PBEsol+DMFT gives the (100) surface plane of PrCoGe₃ [I4mm] (4.2 Å film) a Sommerfeld constant of 13.315 mJ/(mol K²). PBEsol+DMFT gives TiSe (titanium monoselenide) [Pnma] a Sommerfeld constant of 3.206 mJ/(mol K²). PBEsol+DMFT predicts that ZrV3S5Te3 [P3m1] has a Sommerfeld constant of 65.17 mJ/(mol K²). When unstrained NiSi (Pnma) is measured, the Sommerfeld coefficient is 1.73 mJ/(mol K²). PBEsol+DMFT predicts that NiSi (nickel monosilicide) [Pmmn] (+1.12% shear strain between [001] and [010]) has a Sommerfeld constant of 1.356 mJ/(mol K²). PBEsol+DMFT predicts that Ru3Co2Rh3 [Pmm2] (at 7.5 GPa) has a Sommerfeld constant of 38.416 mJ/(mol K²). PBEsol+DMFT gives the (100) surface plane of Ti₂VSi₂Ge [Cmmm] (10.6 Å film) a Sommerfeld constant of 12.726 mJ/(mol K²). PBEsol+DMFT predicts that Ti₄SiCN [Cmc2₁] has a Sommerfeld constant of 7.553 mJ/(mol K²). PBEsol+DMFT gives Pt₄NiAu [P4/mmm] a Sommerfeld constant of 27.282 mJ/(mol K²). PBEsol+DMFT predicts that the (11-20) surface of Ta3VN4 [P-6m2] (5.8 Å film) has a Sommerfeld constant of 20.280 mJ/(mol K²). PBEsol+DMFT gives Ta₄Ti₃ [P6/mmm] a Sommerfeld constant of 31.941 mJ/(mol K²). PBEsol+DMFT predicts that Na₂NiO₂ [P3̄m1] has a Sommerfeld constant of 19.060 mJ/(mol K²). PBEsol+DMFT predicts that NiBiIn4 [P4/mmm] has a Sommerfeld constant of 6.306 mJ/(mol K²). PBEsol+DMFT predicts that RuIr₇ [Fm3̄m] has a Sommerfeld constant of 16.312 mJ/(mol K²). PBEsol+DMFT gives the (100) surface plane of Hf₂Rh₂In [P4/mbm] (3.8 Å film) a Sommerfeld constant of 10.575 mJ/(mol K²). PBEsol+DMFT gives Ta₄Mo [R3̄m] a Sommerfeld constant of 12.145 mJ/(mol K²). PBEsol+DMFT predicts that VSn₂PtSe₈ [P3m1] (-0.8% uniaxial strain along [0001]) has a Sommerfeld constant of 64.33 mJ/(mol K²).